Calculated properties

SnGeSi2 [I-42d] was studied in r2SCAN meta-GGA, where its electron effective mass equals 0.28 m_e. Ca2PdCu3Sn4 [P-4m2] was studied in r2SCAN meta-GGA, where its imaginary dielectric function ε2 (interband only) at 3 eV equals 11 and its imaginary dielectric function ε2 (interband only) at 5 eV equals 6.2. Within r²SCAN + SOC, Cu2ZnSnSe3S [P1] (remark: The undoped crystal's own electrons and holes change the coefficient by 10 μV/K or more up to 10¹⁸ per cm³ at 300 K, up to 10¹⁹ at 600 K and up to 10²⁰ at 900 K, and the second set's often at heavier doping and lower temperature too. Those values, of which some even have their sign reversed, hang on the gap, and on giving electrons and holes the same relaxation time. r2SCAN usually makes a gap too narrow. HSE06 gives these bands a gap of 0.86 eV) is found to have an undoped electrical conductivity over relaxation time along the best-conducting direction at 300 K of 0.043 ×10¹⁸ per Ω m s, an undoped electrical conductivity over relaxation time along the best-conducting direction at 600 K of 0.58 ×10¹⁸ per Ω m s, an undoped electrical conductivity over relaxation time along the best-conducting direction at 900 K of 1.7 ×10¹⁸ per Ω m s, an undoped electrical conductivity over relaxation time along the second principal axis at 300 K of 0.041 ×10¹⁸ per Ω m s, an undoped electrical conductivity over relaxation time along the second principal axis at 600 K of 0.57 ×10¹⁸ per Ω m s and an undoped electrical conductivity over relaxation time along the second principal axis at 900 K of 1.7 ×10¹⁸ per Ω m s. Within HSE06 hybrid DFT, Sr2ScVO6 [Fm-3m] is found to have a computed min. direct gap of 2.74 eV and a computed electronic band gap Eg with SOC included of 2.67 eV. Within r2SCAN meta-GGA, SrRu2Ge2 [I4/mmm] is found to have a mean Bader atomic volume of strontium of 18.0 Å3, a mean Bader atomic volume of ruthenium of 20.1 Å3 and a mean Bader atomic volume of germanium of 19.0 Å3. Within r²SCAN+rVV10 with HSE06 band edges, a hydrogen interstitial (H_i) in CdGaSbS [R3m] (in the growth regime where the defect forms most readily) is found to have a ΔEf(q = +1) with the Fermi energy at the VBM of 1.44 eV and a ΔEf(q = -1) with the Fermi energy at the VBM of 2.59 eV. Within PBEsol+SOC, the (110) surface of NiAu2 [I4/mmm] (4.0 Å thick film) is found to have a density of states within about 0.2 eV of the Fermi energy of 1.440 states/eV per atom, a largest single-site spin moment (m_max) of 0.471 μ_B and a maximum magnitude of the site-projected orbital moment of 0.091 μ_B. C10H8N2O4S [P-1] was studied in r²SCAN+rVV10, where its m*_DOS (electrons) equals 5.1 m_e, its effective DOS Nc (T = 300 K) equals 2.9e+20 cm^-3, its ΔE to next CB equals 0.38 eV, its mh* equals 5.0 m_e, its density-of-states mass md* for holes equals 5.5 m_e and its valence band effective density of states Nv at 300 K equals 3.3e+20 cm^-3. Mo2Se3Te [P-6m2] was studied in r²SCAN+D3(BJ), where its volume equals 21.6 Å^3/atom. Within MACE-MPA-0 (machine-learned potential), Zr2Fe2Sn [Cmmm] is found to have a lowest optical-branch frequency at the BZ center (negative for an imaginary mode) of 85.18 cm⁻¹. CsRb2InBr4 [P2/m] was studied in PET-MAD-S 1.6 (machine-learned potential), where its lowest optical-branch frequency at the BZ center (negative for an imaginary mode) equals -30.61 cm⁻¹. Within r²SCAN+rVV10, NpHCl5 [C2/c] is found to have a distance to the convex hull of 56 meV atom⁻¹, an E_coh of 3.66 eV/atom, a D_calc of 3.79 g cm⁻³ and a formation enthalpy with spin-orbit coupling of -1.682 eV/atom. NaTlCo2Cl6 [C2/c] was studied in r²SCAN+U+rVV10, where its principal component of the electric field gradient at the sodium site equals -1.29 ×10²¹ V/m², its electric field gradient asymmetry η at the sodium nucleus equals 0.02, its magnitude of the Na quadrupole coupling constant equals 3.24 MHz, its position of the highest-frequency peak in the sodium NQR spectrum equals 1.62 MHz, its principal component of the electric field gradient at the thallium site equals 6.94 ×10²¹ V/m² and its electric field gradient asymmetry η at the thallium nucleus equals 0.50. Within r²SCAN+rVV10, YbMn2Sb2 [P-3m1] is found to have a logarithmic volume derivative of the magnetic moment of 0.26 and a bulk modulus of elasticity of 51.0 GPa. Experiment gives it a bulk modulus of 42.17 GPa (single crystal, single-crystal XRD in a diamond anvil cell). Within DFT (PBEsol), Rb2NiF5 [P4/mmm] (AFM stacking of FM (110) layers) is found to have a density of states within about 0.4 eV of the Fermi energy of 0.255 states/eV per atom, a largest single-site spin moment (m_max) of 0.204 μ_B and an energy with respect to the ferromagnetically initialized state of -3.35 meV per Ni atom. Within PET-OMat-S (machine-learned potential), iron monoaluminide (FeAl) [Cmcm] is found to have a lowest optical-branch frequency at the BZ center (negative for an imaginary mode) of 86.82 cm⁻¹.